Simulation summary

1. Na2CaNbF8 (space group I-4m2): r2SCAN energy above the convex hull 34 meV/atom, cohesive energy 4.91 eV atom⁻¹, density ρ 3.73 g/cm³
2. bcc Fe (space group Im-3m, cubic): PBEsol density of states within about 0.4 eV of the Fermi energy 0.929 states/eV per atom, DOS spin polarization near EF 35.87 %, max. atomic spin moment ms 2.142 μ_B [expt.: ordered moment 2.18 μB (for Fe, spin moment, 3d plus 4s, neutron diffraction)]
3. Sr2Co2Ge2C (space group C2/m): r2SCAN magnitude of e²qQ/h at the Co site 30.1 MHz, highest-frequency Co NQR line 6.26 MHz, principal component of the electric field gradient at the germanium site 9.14 ×10²¹ V/m², quadrupole asymmetry parameter for germanium 0.57, magnitude of e²qQ/h at the Ge site 43.3 MHz, highest-frequency Ge NQR line 7.02 MHz
4. Pd7Pt2In3 (space group Fmmm, orthorhombic): r2SCAN per-atom electron population of the occupied In(5p) states 1.9, indium 5p band centre (filled states only, Fermi level at zero) -3.79 eV
5. RbKTe2 (space group P-62m): r²SCAN+rVV10 modulus of elasticity in shear 6 GPa, Young modulus 16 GPa
6. Hg2AuPO4 (space group Pbam): r2SCAN mean atomic volume 15.8 Å³/atom
7. Cs2Ba2PuO6 (space group C2/m, monoclinic): r2SCAN effective density of states for holes at T = 300 K 7.8e+20 cm^-3, valence-band separation Ev1 − Ev2 within the VBM spin channel 0.77 eV, magnitude of the VBM offset between spin channels 1.30 eV
8. Y2Ru2Si2B (space group C2/m, monoclinic): r2SCAN principal component of the electric field gradient at the yttrium site -1.63 ×10²¹ V/m², quadrupole asymmetry parameter for yttrium 0.17, principal component of the electric field gradient at the ruthenium site 1.79 ×10²¹ V/m², quadrupole asymmetry parameter for ruthenium 0.69, magnitude of e²qQ/h at the Ru site 19.9 MHz, highest-frequency Ru NQR line 5.54 MHz
9. BaNiO2 (space group Cmcm, orthorhombic): PBEsol calculated bandgap 0.31 eV
10. kagome FeGe, uniaxial strain ε = +1.6% along [11-20]: AM05 calculated bandgap 0.00 eV [expt.: unstrained FeGe (hexagonal kagome (CoSn type), P6/mmm): band gap 0 eV (metallic, no gap)]
11. K2Au2SnS4 (space group P-1), Ba on K's site, site 2i at 0.21 0.19 0.58, in the growth that favours it most: r²SCAN+rVV10 with HSE06 band edges defect formation energy ΔHD,q (q = +1, EF = EV) -0.81 eV, defect formation energy ΔHD,q (q = -1, EF = EV) 3.58 eV
12. CoNi3Pd2 (space group P3m1, trigonal), fixed CoNi3Cu2 cell: r2SCAN (remark: without LO-TO splitting) highest-frequency Γ mode without LO–TO splitting 357 cm⁻¹
13. ScMnNi (space group Imma, orthorhombic): r2SCAN log-log slope of magnetic moment versus volume 0.77, K 110 GPa
14. Zr6AlSnC2 (space group Fm-3m): PBEsol compression modulus 146 GPa
15. Li2MgSiS4 (space group Pmn21, orthorhombic): r²SCAN shifted to the HSE06 gap na(589 nm) 2.06, refractive index along the b axis at 589 nm 2.05, RI at 589 nm (along c) 2.07
16. La3PuS4 (space group C2/m, monoclinic): HSE06 calculated bandgap 0.00 eV
17. Bi2(SeO3)3 (space group P21/c, monoclinic): r2SCAN mean phonon frequency ⟨ω⟩ for Bi atoms 92 cm⁻¹, mean phonon frequency ⟨ω⟩ for Se atoms 251 cm⁻¹, mean phonon frequency ⟨ω⟩ for O atoms 402 cm⁻¹
18. crystalline Ti on amorphous ZrO2 with 2 O/nm² between them: r2SCAN (remark: a learned potential made the glass; this method failed its lab check) effective metal work function 3.681 eV
19. YScO3 (space group P63cm, hexagonal), scandium self-interstitial (Sc_i): DD-RSH-CAM (remark: further charges may be stable) (3+/2+) charge transition level above the VBM 4.76 eV, (3+/2+) charge transition level below the CBM 1.69 eV
20. monolayer MoSSe (Se side down) on Ir(110): r²SCAN+rVV10 energy per unit area to separate the interface into unrelaxed slabs 1.873 J m-2, sheet-to-surface distance 2.292 Å, work function Φ of the contact 4.838 eV
21. RbTlO2 (space group R-3m): Meep, on r²SCAN with the gap of HSE06 efficiency of one zone of a flat lens at a wavelength of 365 nm 27.3 %
22. Ba2ScV3O11 (space group P21/c, monoclinic): r²SCAN shifted to the HSE06 gap refractive index along the b axis at 589 nm 2.00, RI at 589 nm (along c) 2.01, index of refraction for 589 nm light polarized perpendicular to the bc-plane 2.05
23. MgZrNi4 (space group F-43m): r2SCAN CIELAB lightness L* 78, redness (a*) 6, b* (CIELAB color) 1, C* 6
24. Au2HgSiS3Se (space group Cm): r2SCAN (remark: doubtful: two programs disagree under PBEsol) extinction coefficient k at 589 nm 0.188